rhombohedral GaOs2Ta2 in R-3m was studied in r2SCAN meta-GGA, where its density ρ equals 17.40 g/cm3, its E_hull (compound itself excluded from the hull) equals 60 meV per atom, its E_coh equals 7.32 eV per atom and its electronic DOS g(EF) equals 0.32 per eV per atom. orthorhombic NiPtFeMn in Cmmm (at 4.5 GPa) was studied in PET-OMat-S (machine-learned potential), where its atomic volume equals 11.9 Å³ per atom. Pb3STe2 in P-3m1 was studied in PET-OMAD-S (machine-learned potential), where its G_VRH equals 19.15 GPa, its E_VRH equals 50.35 GPa, its elastic constant C11 equals 71.16 GPa, its elastic constant C12 equals 24.39 GPa, its elastic constant C13 equals 40.18 GPa and its elastic constant C33 equals 55.46 GPa. Within the learned potential PET-MAD, at its own relaxed structure and not DFT's, LiBaPo3 in Cmcm is found to have a V0 (MLIP-relaxed structure) of 35.85 Å³ per atom and a ML-potential energy of formation for structures optimised with the same potential of -1.055 eV per atom. Within PET-OMAD-S (machine-learned potential), YPtAs in F-43m is found to have a G_VRH of 36.91 GPa, an E_VRH of 99.85 GPa, an elastic constant C11 of 157.0 GPa, an elastic constant C12 of 90.76 GPa, an elastic constant C44 of 39.68 GPa and a VRH Poisson's ratio of 0.352. Within RPBE, a (001) slab of tetragonal LaSrSb in I4/mmm (remark: on (001), nearest to Sr) is found to have a RPBE dissociative adsorption energy of NH3 (adjacent fragments) of -0.46 eV. Within r2SCAN meta-GGA, cubic Mo2NaO6 in Fm-3m is found to have a median-to-maximum ratio of the plasma frequencies along the three principal axes of 1, an average interband ε2 from 800 to 2500 nm of 0.3, a ⟨σ_abs⟩/V over the 700–1350 nm band for a small sphere in H₂O of 35.8 μm² per μm³ and a ⟨σ_abs⟩/V over the 400–700 nm band for a small sphere in H₂O of 3.3 μm² per μm³. Within r2SCAN+rVV10, RbAuCl2 in I4/mcm is found to have an atomic volume of 28.8 Å³ per atom. monoclinic RbOH·H2O in P2_1 was studied in HSE06+D3, where its atomic volume equals 11.2 Å³ per atom. alpha′-InAg3 was studied in RPBE, where its atomic volume equals 19.7 Å³ per atom. As measured, it has a volume of 17.79 Å³/atom (diffraction). Within r2SCAN+rVV10, monoclinic ZrICl in P2/m is found to have a calculated energy band gap of 0.00 eV. rhombohedral Bi3Ni2Hf2 in R3m was studied in r2SCAN meta-GGA, where its density ρ equals 10.76 g/cm3, its E_coh equals 4.40 eV per atom and its electronic DOS g(EF) equals 0.29 per eV per atom. Within HSE06 hybrid DFT, tetragonal Sc2TeO6 in P4_2/mnm is found to have a calculated energy band gap of 4.35 eV. Within r2SCAN, from the optical spectrum, hexagonal Pt2CaSi in P6_222 is found to have a Drude plasma frequency of 2.65 eV. tetragonal RhEuB in I4/mmm was studied in DFT (PBE), where its magnetic moment per atom equals 0.00 μB per atom. Within DFT (PBEsol), tetragonal Ga2Pd2La in I4/mmm is found to have an atomic volume of 19.2 Å³ per atom. orthorhombic Fe2RbCl2F5 in Cmcm was studied in r2SCAN+rVV10, where its atomic volume equals 17.8 Å³ per atom. tetragonal MoTa in P4/mmm (3 + 3 superlattice) was studied in DFT (PBEsol), where its electrical resistivity at 300 K equals 7.0 μΩ-cm. Within rev-vdW-DF2, orthorhombic BiCu in Pmma is found to have an atomic volume of 21.9 Å³ per atom. tetragonal Ga2Ru in I4/mmm was studied in r2SCAN meta-GGA, where its formation energy per atom equals -0.36 eV per atom. Measurements on Ga2Ru (Fddd) find a formation enthalpy of -123 kJ/mol, or -0.425 eV per atom (by direct synthesis calorimetry). Within r2SCAN meta-GGA, rhombohedral DyLi5S4 in R-3m (remark: 4f levels left out) is found to have a calculated energy band gap of 3.45 eV. Within HSE06 hybrid DFT, monoclinic Sr2PO3F3 in Cc is found to have a calculated direct band gap of 7.32 eV. tetragonal CrSeI in P4_2/mmc was studied in HSE06 hybrid DFT, where its calculated energy band gap equals 0.59 eV. Within r2SCAN+U, TiOF in Pna21 is found to have a formation energy per atom of -3.37 eV per atom.